1. monoclinic CsCr5Te8 in C2/m, no. 12: DFT-PBE cell volume per atom 27.9 Å3/atom
2. tetragonal B2NP in P-4m2, no. 115, -1.5% biaxial strain in the (001) plane: GFN1-xTB (tight binding) cell volume per atom 8.6 Å3/atom
3. D019 Ti3In: DFT-r2SCAN cell volume per atom 18.0 Å3/atom
4. monoclinic BaCaB4O8 in C2, no. 5: DFT-r2SCAN cell volume per atom 12.5 Å3/atom
5. orthorhombic CeNiC2 in Amm2, no. 38: DFT-r2SCAN cell volume per atom 13.2 Å3/atom
6. ZrNbMoC2 in R3m: DFT (LDA) cell volume per atom 12.7 Å3/atom
7. fluorite-type lanthanum dihydride, -1.5% biaxial strain in the (001) plane: DFT-PBEsol cell volume per atom 14.4 Å3/atom; vs experiment: unstrained LaH2 (Fm-3m): volume 15.17 Å³/atom (diffraction)
8. triclinic Li2TiSiO5 (lithium titanium silicate) in P-1, no. 2: DFT-r2SCAN cell volume per atom 10.6 Å3/atom
9. tetragonal double perovskite Sr2CdWO6: r2SCANh cell volume per atom 13.6 Å3/atom
10. graphite (carbon) in P63/mmc, no. 194: DFT (LDA) cell volume per atom 8.6 Å3/atom; vs experiment: volume 8.82 Å³/atom (diffraction)
11. orthorhombic YNi5Si3 in Cmcm, no. 63: DFT-r2SCAN cell volume per atom 13.4 Å3/atom
12. rutile iridium oxide, at 1.5 GPa: RPBE cell volume per atom 11.0 Å3/atom; vs experiment: IrO2 (P42/mnm) at ambient pressure: volume 10.68 Å³/atom (diffraction)
13. PbFeO2 in Imma: r2SCAN+U cell volume per atom 15.4 Å3/atom
14. tetragonal Na13Sn3Te2 in I4/mmm, no. 139: DFT-r2SCAN cell volume per atom 29.2 Å3/atom
15. trigonal Pd2CuAu in P3m1, no. 156: PET-OMat-S (machine-learned potential) cell volume per atom 15.2 Å3/atom
16. rhombohedral NaGeP in R3m, no. 160: r2SCAN+rVV10 cell volume per atom 21.4 Å3/atom